Calculated properties

Formula	Space group	Case	Method	Remark	Result	lab value
monoclinic C4H6Cl2CuN2O2	Pc	-	r²SCAN+rVV10	-	electrons per atom (filled shells, Cu 3d) 9.3; band centre from the valence band top (filled shells, Cu 3d) -2.10 eV; electrons per atom (filled shells, C 2p) 2.4; band centre from the valence band top (filled shells, C 2p) -5.80 eV; electrons per atom (filled shells, O 2p) 4.8; band centre from the valence band top (filled shells, O 2p) -4.47 eV	-
triclinic BiTiSiO5	P1	-	r²SCAN+U+rVV10	-	formation energy -2.63 eV/atom	-
rhombohedral Rb2PbMnI6	R-3	-	r²SCAN+U+rVV10	-	energy above hull 43 meV/atom; density 4.72 g/cm³; formation energy with spin-orbit coupling -1.095 eV/atom	-
tetragonal Mg2CdZnS4	I-42m	point defect Al(Mg), in the growth environment that most promotes this defect	r²SCAN with HSE06 band edges	-	formation energy with Fermi level in mid gap -0.53 eV	-
tetragonal InGaAs2(100) [zincblende (110)] grown on cubic InP(110)	-	-	r²SCAN+rVV10	not checked against measurements	valence offset (film less substrate) 0.44 eV; conduction offset (film less substrate) -0.38 eV	-
tetragonal CaMg12	I4/mmm	-	DFT (r2SCAN)	-	colour CIELAB (L*) 94; colour CIELAB (a*) 0.00; colour CIELAB (b*) -1; colour CIELAB (C*) 1	-
tetragonal BaCr2As2	I4/mmm	-	DFT (r2SCAN)	-	largest spin moment within a sphere 3.17 μB	ordered moment 1.88 μB (for Cr, at 2 K, by neutron diffraction, on a powder)
tetragonal VWMo2	P4/mmm	-	DFT (r2SCAN)	-	calculated band gap with spin-orbit coupling 0.00 eV	-
Cs4Ag3F10	I4/mmm	-	DFT (r2SCAN)	-	magnetisation 0.039 T; spin polarisation at Fermi level -8 %	-
BaHfBi2	R-3m	+1% biaxial strain in the (0001) plane	DFT (r2SCAN)	-	lowest optical phonon at the zone centre (negative if imaginary) 70.16 cm⁻¹	-
ErCo2Si2	I4/mmm	-	DFT (r2SCAN)	-	volume 14.2 Å³/atom	volume 14.56 Å³/atom (295 K, diffraction)
trigonal KMnSbCl6	P312	neutral point defect K(i), cell size N_atoms = 27	DFT (r2SCAN)	-	largest shift of a host atom 0.504 Å	-